Calculated properties

crystal	space group	system	theory	remark	result	expt.
K2Tm(CO3)(PO4)	P21/m, monoclinic	-	DFT (r2SCAN)	-	V/N 16 Å3/atom	-
VFeGa	I4mm	-	HSEsol	-	DOS near EF (about ±0.2 eV) 0.263 states/eV per atom; average Fermi velocity 3.322 10⁵ m/s; polycrystalline shear modulus in the Voigt-Reuss-Hill approximation 91.56 GPa; VRH-averaged elastic modulus E 241.7 GPa; elastic modulus C11 399.2 GPa; elastic modulus C12 126.3 GPa	-
LiTl2RuCl6	P-3m1, trigonal	-	r2SCAN+rVV10	-	mn* parallel to the (001) plane 3.1 m_e; electron effective mass along c 25 m_e	-
AgAuC4S4O12F12	C2/c, monoclinic	-	hybrid DFT (HSE06)	-	theoretical band gap of the monolayer 1.96 eV	-
film of W (110) on LaScO3 (010)	-	-	r2SCAN+rVV10	this method failed a lab check: a work of adhesion's change between two substrates	contact angle θ 121 deg	-
Bi3InTe6	R3m, rhombohedral	-	hybrid DFT (HSE06)	-	theoretical band gap 0.5 eV	-
α-MnS	Fm-3m, cubic	-	RPBE	-	lattice parameter along the a axis 5.209 angstrom	a = 5.233 Å (α, NaCl type)
KInGa2Br8	P-3, trigonal	-	r2SCAN + spin-orbit coupling	-	valence-band spin splitting 0.00 meV; valence-band spin-splitting strength αv 0.00 eV Å; spin splitting ΔCB 0.00 meV; SOC-induced spin-splitting parameter α (conduction band) 0.00 eV Å	-
Zn2GeSiN4	P21, monoclinic	-	DFT (r2SCAN)	without LO-TO splitting	highest phonon wavenumber at q = 0 (without LO–TO splitting) 899 1/cm	-
Ca2PtGaN	P4/mmm, tetragonal	-	HSE12+SOC	-	V/N 19 Å3/atom	-
P63/mmc CuScO2 (11-20) covered by Cmc21 Bi2SiO5 (100)	-	-	r2SCAN+rVV10	-	work of separation 1.46 J/m^2; shortest interfacial contact distance 2.17 angstrom; dipole potential step across the interface 1.66 eV	-
melt-quenched amorphous Si0.66Y0.23La0.11O1.83	-	-	a learned potential	-	density ρ 3.413 g/cm^3; atomic number density ρ0 69.613 atoms/nm³; average coordination number of the cations 4.887	-
In8Se(100) surface	I4/mmm, tetragonal	d_slab = 11.3 Å	DFT (r2SCAN)	-	workfunction 4.1 eV	-
CaNb2O4	Cmcm, orthorhombic	-	DFT (r2SCAN)	-	V/N 12 Å3/atom	CaNb2O4 (Pbcm): volume = 12.55 Å³/atom (diffraction)
ordered MgTe0.5Se0.5	P3m1, trigonal	missing tellurium atom (v_{Te}), under the most favorable growth conditions for the defect	r2SCAN+rVV10 with HSE06 band edges	further charges may be stable	defect formation energy at mid-gap 1.36 eV	-
Zr8Pt3Ag	P4/mmm, tetragonal	-	DFT (r2SCAN)	-	C_abs/V of a small sphere in water (400–700 nm) 13 μm²/μm³; C_abs/V of a small sphere in water (700–1350 nm) 4.1 μm²/μm³	-
WPt2S4Se2	P3m1, trigonal	-	r2SCAN+rVV10	-	V/N 20 Å3/atom	-
Cs2SnI2Cl4	I4/mmm, tetragonal	-	r2SCAN + spin-orbit coupling	-	valence-band spin splitting 0.00 meV; valence-band spin-splitting strength αv 0.00 eV Å; spin splitting ΔCB 0.00 meV; SOC-induced spin-splitting parameter α (conduction band) 0.00 eV Å	-
Sm2Ti2O5S2	I4/mmm, tetragonal	single point on the r2SCAN geometry	an optimally tuned hybrid	4f levels left out	theoretical band gap 2.5 eV	band gap = 2.0 eV (approximate value)
Pt3Zn2Al	Cmmm	-	DFT (r2SCAN)	-	imaginary part of the dielectric constant due to interband transitions at 0.5 eV 15; imaginary part of the dielectric constant due to interband transitions at 0.75 eV 11; imaginary part of the dielectric constant due to interband transitions at 1 eV 13; imaginary part of the dielectric constant due to interband transitions at 1.25 eV 14; imaginary part of the dielectric constant due to interband transitions at 1.5 eV 13; imaginary part of the dielectric constant due to interband transitions at 2 eV 10	-
β-ZnP2	-	germanium substituting for phosphorus (Ge_{P}), 4e site, x = 0.08, y = 0.74, z = 0.89, in the growth limit that most favours the defect	r2SCAN with HSE06 band edges	further charges may be stable	defect formation energy at mid-gap 0.90 eV	-
VPt	Pm-3m	on the lattice of VRu	BLYP	without LO-TO splitting	highest phonon wavenumber at q = 0 (without LO–TO splitting) 179 1/cm	-
Rb2PdTe2	Immm, orthorhombic	-	DFT (PBEsol)	doubtful	ε∞ (isotropic average) 7.580; long-wavelength index of refraction (isotropic average) 2.753	-
ThRuC2	P41	(110) surface	DFT (r2SCAN)	-	γ_surf 1.4 J/m^2	-